First-principles data

- rutile germania (#136): optB86b-vdW mean atomic volume 10 A^3/atom [experiment: volume 9.23 Å³/atom (diffraction)]
- AuPt (#194): PBEsol ρ(300 K) 6 uOhm cm [experiment: Au0.5Pt0.5 (alloy): resistivity 43.5 μΩ cm (quenched single-phase solid solution, approximate maximum near 50% Au)]
- Cl6Cs2GaRb (#2), non-spin-polarized: r²SCAN+U ΔHf -1.9 eV atom⁻¹
- GaSb:Be ([Be] = 10^18.85 cm⁻³, growth temperature 700 °C, anion share 1): VASP (PBEsol) (remark: in holes, at the solubility limit) log₁₀(doping limit/cm⁻³) 20.56
- GdI2Cl (C2/m): r²SCAN+rVV10 mass per unit volume 4.55 g/cc, E_hull (compound itself excluded from the hull) 38 meV/atom, cohesive energy per atom 4.05 eV atom⁻¹
- CaCu3O12Sn4 (#204): r²SCAN calculated VBM–CBM gap 1.7 eV
- CoNiO6Y2 (#148): r²SCAN+U ΔHf -2.5 eV atom⁻¹
- BeZnS2 (P-4m2): GLLB-SC electron effective mass m* 0.44 m_0
- F4PbRb2 (#62): r²SCAN (remark: without LO-TO splitting) maximum zone-center phonon frequency (no LO-TO splitting) 462 cm⁻¹
- ISeTl3 (#63): r²SCAN+rVV10 ΔHf -0.5 eV atom⁻¹
- ordered HgTe0.25S0.75 (#215): LDA ΔHf -0.2 eV atom⁻¹
- K2Ni2O6Te (#63): r²SCAN+U mass per unit volume 4.67 g/cc, E_hull (compound itself excluded from the hull) -38 meV/atom
- MnO2Rb (#59): r²SCAN+U+rVV10 highest magnetic moment on any atom 3.33 Bohr magnetons, μ0M 0.00 T, magnetic energy difference ΔE = E_other − EFM (lowest-energy other order) -48.5 meV per magnetic atom
- GaAlSb2 (P-4m2): PBEsol elastic modulus C13 39.21 GPa, elastic modulus C33 81.19 GPa, elastic modulus C44 38.26 GPa, Poisson's ratio (Voigt–Reuss–Hill average) 0.261, Vickers hardness (empirical model) 4.577 GPa, polycrystalline longitudinal sound velocity 4.372 km s⁻¹ [experiment: Al0.5Ga0.5Sb (alloy, F-43m): Knoop hardness 335 kgf/mm² (polycrystal)]
- cubic magnesium hexafluorozirconate: PBEsol mass per unit volume 2.99 g/cc
- Fe2H (Pnnm): PBE ΔHf 0.1 eV atom⁻¹
- Ba2O6TiZr (#99): HSE06 calculated direct gap Eg^dir 3.98 eV
- Co3Ga (#194): r²SCAN mass per unit volume 8.99 g/cc, E_hull (compound itself excluded from the hull) 82 meV/atom, cohesive energy per atom 4.27 eV atom⁻¹, total DOS at the Fermi energy 1.18 per eV per atom
- PdAsSe (P213): HSE06 calculated VBM–CBM gap 0.0 eV
- sodium orthovanadate (Na3VO4) (#31): r²SCAN average binding energy of interstitial Li 0.45 eV atom⁻¹, ΔV/V0 on Li insertion -8.3 %, V_avg for Li intercalation 0.45 V, incorporated Li content x (atoms/f.u.) 1, energy of the Li-filled structure relative to competing phases 27 meV/atom
- AuI4NaO12 (#1): r²SCAN r2SCAN electronic dielectric constant 4.10
- CaH2Pd (110) surface (#123): r²SCAN+rVV10 work function Φ 3.9 eV
- C4RhSc3 (#71): r²SCAN mass per unit volume 5.12 g/cc, cohesive energy per atom 6.61 eV atom⁻¹, total DOS at the Fermi energy 0.305 per eV per atom
- F2Hf3O6Sr (#13): r²SCAN+rVV10 magnetic moment 0.0 μ_B/atom
- La3LuS4 (#221): PBE ΔHf -2.0 eV atom⁻¹
- famatinite Cu3S4Sb, at 8 GPa: PBEsol (remark: doubtful) e-ph resistivity at 300 K (I ∥ ab) 95.79 uOhm cm, phonon-limited resistivity along the c axis at 300 K 145.1 uOhm cm, e-ph coupling constant 0.288, mean free path le of conduction electrons at 300 K 6.715 nm
- SnTi3 (#63): PBE ΔHf -0.3 eV atom⁻¹
- ordered Cd0.5Zn0.5Te (#115): PBE (remark: doubtful) ε(0) 13
- NaPCO (R3m): r²SCAN hole effective mass (harmonic mean over directions) 1.238 m_0
- IrSbTe (#31): r²SCAN+rVV10 magnetic moment 0.0 μ_B/atom
- SeSn6Te5 (#10): PBEsol ΔHf -0.3 eV atom⁻¹
- hexagonal GaTe (P63/mmc): r²SCAN+rVV10 ΔHf -0.4 eV atom⁻¹ [experiment: GaTe (C2/m): formation enthalpy -78.8 kJ/mol (298 K, calorimetry)]